First-principles data

Compound; Symmetry; System; Method; Remark; Result; measured
AgSO4 (silver(II) sulfate); P-1; +3% equibiaxial strain in (010); AM05; -; density of states within about 0.4 eV of the Fermi energy 0.315 states/eV per atom; -
CsY(BH4)4; I41/a; -; r2SCAN shifted to the HSE06 gap; -; "long-wavelength refractive index 1.56; optical dielectric constant 2.44; real refractive index (589 nm) 1.58; double refraction at long wavelengths 0.009; birefringence at 589 nm 0.010; V-number 44"; -
La2ZnIn2; C2/m; -; DFT-r2SCAN; -; "elastic constant C44 46.2 GPa; elastic constant C55 22.2 GPa; elastic constant C66 32.3 GPa; elastic constant C15 -0.1 GPa; elastic constant C25 2.6 GPa; elastic constant C35 3.3 GPa"; -
KGaPH; P3m1; -; DFT-PBEsol; -; low-frequency dielectric constant 10.0; -
LaRhAl; P-62m; -; DFT-r2SCAN; -; "Rh–Al nearest-neighbor distance 2.67 Å; La–Rh nearest-neighbor distance 3.00 Å"; -
Al2Se3 (aluminum selenide); Imm2; -; DFT-r2SCAN; -; mean atomic volume 25.3 Å³/atom; Al2Se3 (Cc): volume 24.63 Å³/atom (diffraction)
CaAgIn5; P4/mmm; -; DFT-r2SCAN; -; "mean net atomic charge of Ca from Bader analysis 1.30 e; mean net atomic charge of Ag from Bader analysis -0.56 e; mean net atomic charge of In from Bader analysis -0.15 e"; -
Ba3Rh4Sn4; I-43m; -; DFT-r2SCAN; -; heat of formation -0.67 eV per atom; -
TiMoSi2C4; P3m1; at 16 GPa; DFT-PBEsol; -; lowest optical phonon frequency at Γ (imaginary shown as negative) 58.33 cm⁻¹; -
Fe6CoPt; R-3m; -; DFT-r2SCAN; -; "density of states at the Fermi energy including spin-orbit interaction 0.40 per eV per atom; cohesive energy E_c including the spin-orbit interaction 4.83 eV per atom"; -
B2 cobalt monosilicide; -; ε = +1% along [001], all other strain components zero; DFT-PBEsol; -; lowest optical phonon frequency at Γ (imaginary shown as negative) 273.4 cm⁻¹; -
CdZnS2; R3m; sheared by +1.5% between the [0001] and [11-20] axes; DFT-r2SCAN; without LO-TO splitting; highest optical phonon frequency at Γ 338 cm⁻¹; -